Simulation summary

RPBE gives Ag2Nb(S2)(P2S6) [Pnma] (remark: it relaxed far from the starting structure) an a-axis length of 14.370 angstrom, a cell length b of 27.168 angstrom and a length of lattice vector c of 7.230 angstrom. In the lab, Ag2Nb(S2)(P2S6) (Pnma) shows a = 12.219, b = 26.372, c = 6.752 Å (diffraction, on the paper's own axes).
PBEsol gives tetragonal Al1 Co1 Ni1 Ru1 [I-4m2] an a-axis length of 3.612 angstrom, a length of lattice vector c of 7.318 angstrom, a ρ of 8.544 g cm⁻³, an average nearest-neighbor distance of 2.554 angstrom and a shortest interatomic distance d_min of 2.554 angstrom.